First-principles data

tetragonal NiTa$_{3}$W$_{2}$ (space group P4/mmm), [001]–[100] shear strain: +4.5%; PBEsol; density of electronic states g(E) within roughly 0.2 eV on either side of the Fermi level: 0.931 states/eV per atom; total energy per atom referenced to zero strain: 7.916 meV per atom; τ: 3.577 GPa
emplectite BiCuS$_{2}$(001) on a cubic Ge(100) substrate; r2SCAN+rVV10; shortest film–substrate distance: 2.42 Å
BaCu2SnSe4 (space group Ama2); HSE06; V/N: 26.9 A^3/atom [expt.: volume = 26.37 Å³/atom (298 K, diffraction)]
ScNiSi/6H-SiC(0001); r²SCAN; interface energy: 1.79 J/m2
monoclinic WBaTeO$_{5}$F$_{2}$ (space group P2$_{1}$/c), antisite O on the F sublattice (O$_\text{F}$), crystallographic site 4e, x/a = 0.42, y/b = 0.03, z/c = 0.6; HSE06; (1+/1-) level relative to the valence band maximum: 1.36 eV; (1+/1-) level's depth below the conduction band minimum: 3.17 eV
4H-carborundum, defect pair of N incorporated on the C sublattice and the N interstitial (N$_\text{C}$–N$_\text{i}$); HSE06; M$_{tot}$ (q = +2): 0 μB; M$_{tot}$ (q = +1): 1 μB; M$_{tot}$ (q = 0): 0 μB
tetragonal Pd$_{5}$YTe (space group P4/mmm); r2SCAN+SOC; enthalpy of formation: -0.64 eV atom⁻¹
hexagonal AuNb$_{4}$C$_{2}$O (space group P$\bar{6}$m2); r²SCAN; D(E$_{F}$) with spin-orbit interaction: 0.40 per eV per atom
Y$_{3}$Si$_{5}$/CdTe(001); r²SCAN; interface energy: -0.18 J/m2
Cs6O2Te (space group P31m); r2SCAN+rVV10; energy above the convex hull: 53 meV per atom; cohesive energy: 2.63 eV atom⁻¹; density: 4.30 g/cm³; SOC-corrected formation energy: -1.196 eV atom⁻¹
cubic TaMgBa$_{2}$O$_{6}$ (space group Fm$\bar{3}$m); r²SCAN; Fermi velocity (RMS average): 1.91 10⁵ m/s; a-axis plasma frequency: 1.82 eV; intraband plasma frequency for b-axis polarisation: 1.82 eV; c-axis plasma frequency: 1.82 eV
trigonal Ga$_{2}$In$_{2}$Ag$_{4}$Mg$_{3}$ (space group P$\bar{3}$m1); r²SCAN; average Bader volume per Mg atom: 6.9 Å³; average Bader volume per Ag atom: 26.4 Å³; average Bader volume per In atom: 25.7 Å³; average Bader volume per Ga atom: 21.7 Å³
trigonal NpYSrO$_{6}$ (space group P$\bar{3}$1c); r2SCAN shifted to the HSE06 gap; RI (long-wavelength limit): 1.99; optical dielectric constant: 3.94; refractive index at a wavelength of 589 nm: 2.05; optical birefringence (λ → ∞): 0.146; 589 nm birefringence: 0.161; Abbe number: 20
monoclinic Ti$_{9}$N (space group C2/m), double counting: fixed, bands: pbesol, kelvin: 600; PBEsol+DMFT at 600 K with a fixed double counting, paramagnetic; band gap of the paramagnetic state from DMFT: 0.0 eV; DMFT mass renormalization: 1.21; γ$_{DMFT}$ per f.u.: 26.0 mJ/(mol K²); largest PM-state long-lived site magnetic moment along one axis calculated with DMFT: 0.17 μB; largest DMFT instantaneous on-site magnetic moment (z component): 1.67 μB
orthorhombic In$_{2}$SrSe$_{4}$ (space group Fddd), antisite In on the Se sublattice (In$_\text{Se}$), 32h site at (0.02, 0.25, 0.59), under the most favorable growth conditions for the defect; r2SCAN+rVV10 with HSE06 band edges (remark: further charges may be stable); E$_{form}$ at the VBM (q = +2): -0.11 eV; E$_{form}$ at the VBM (q = 0): 2.30 eV; E$_{form}$ at the VBM (q = -1): 4.37 eV; E$_{form}$ at the VBM (q = -3): 9.75 eV
monoclinic AlCoLi$_{2}$O$_{4}$ (space group C2/m); r2SCAN+U; average electron effective mass: 2.00 m_e
Re2Si3 (space group I4/mmm), (103) surface; r²SCAN; work function Φ: 4.91 eV
monoclinic RhCa$_{2}$As$_{2}$ (space group C2/m); r²SCAN; optical absorption per unit volume of a small spherical particle in water between 400 and 700 nm: 19 μm²/μm³; optical absorption per unit volume of a small spherical particle in water between 700 and 1350 nm: 7.5 μm²/μm³
monoclinic GdLaCl$_{3}$ (space group C2/m); r2SCAN+rVV10; average electron effective mass: 4.80 m_e
orthorhombic Mg$_{4}$TeSe$_{2}$S (space group Pmn2$_{1}$); r²SCAN; density: 3.19 g/cm³; decomposition energy ΔE$_{d}$ (compound minus competing phases): 18 meV per atom; cohesive energy: 3.54 eV atom⁻¹
monoclinic Al$_{2}$Ag$_{2}$S$_{3}$Te (space group C2), ε_[001] = +0.8%, uniaxial; HSE06 (remark: doubtful); hole conductivity effective mass (directional harmonic mean): 1.220 m_e
Li2Ti2CoIrSi2 (space group P-4m2); r2SCAN shifted to the HSE06 gap; ordinary index n$_{o}$ at 589 nm (E ⊥ c): 5.50; RI at 589 nm (along c): 5.55
rhombohedral Au$_{2}$PdCa (space group R$\bar{3}$m); r²SCAN; ε″ (interband, 0.5 eV): 75; ε″ (interband, 0.75 eV): 57; ε″ (interband, 1 eV): 34; ε″ (interband, 1.25 eV): 23; ε″ (interband, 1.5 eV): 19; ε″ (interband, 2 eV): 14
Sr2Rh4ZnAs3 (space group P-4m2); r²SCAN; T$_{c}$ assuming an effective Coulomb repulsion μ* of 0.10: 2.8 K; T$_{c}$ assuming an effective Coulomb repulsion μ* of 0.16: 1.2 K
Mg6Sn2Ge (space group P-3m1); HSE06; optical dielectric constant: 15.2; real part of the refractive index: 3.90; double refraction: 0.015; electronic zero-frequency reflectivity R(0): 0.351; electronic polarizability: 43.2 Å³ per formula unit
monoclinic BiSr$_{4}$I$_{5}$ (space group C2/m), C incorporated on the Bi sublattice (C$_\text{Bi}$); DD-RSH-CAM (remark: further charges may be stable); (0/1-) level relative to the valence band maximum: 1.14 eV; (0/1-) level's depth below the conduction band minimum: 1.56 eV
La2ScPt7P3 (space group I-4m2); r²SCAN; optical reflectivity R at 450 nm: 45 %; optical reflectivity R at 550 nm: 52 %; optical reflectivity R at 633 nm: 51 %; optical reflectivity R at 650 nm: 52 %
orthorhombic Ga$_{2}$Lu (space group Imma); r²SCAN; ε″ (interband, 0.5 eV): 52; ε″ (interband, 0.75 eV): 40; ε″ (interband, 1 eV): 35; ε″ (interband, 1.25 eV): 28; ε″ (interband, 1.5 eV): 23; ε″ (interband, 2 eV): 19
tetragonal In$_{8}$CoY$_{2}$ (space group P4/mmm); r²SCAN; vibrational contribution to the free energy at 50 K: 20 meV per atom; vibrational contribution to the free energy at 100 K: 14 meV per atom; vibrational contribution to the free energy at 200 K: -12 meV per atom; vibrational contribution to the free energy at 298 K: -51 meV per atom; vibrational contribution to the free energy at 600 K: -212 meV per atom; vibrational contribution to the free energy at 1000 K: -486 meV per atom
tetragonal PbU (space group I4$_{1}$/amd), (001) surface, PbU termination above PbU; r²SCAN; mean tensile surface stress (τ$_{11}$ + τ$_{22}$)/2: 0.7 N/m
cubic ordered Hg$_{0.75}$Cd$_{0.25}$S (space group P$\bar{4}$3m); PBEsol; V/N: 25.4 A^3/atom
trigonal ZnNaRbF$_{6}$ (space group P312), with the lattice vectors of RbNaHgF$_{6}$; r²SCAN (remark: doubtful: a missing or small moment may come from starting with too little spin, or none); min. optical phonon freq. at Γ (imag. as negative): 45.80 cm⁻¹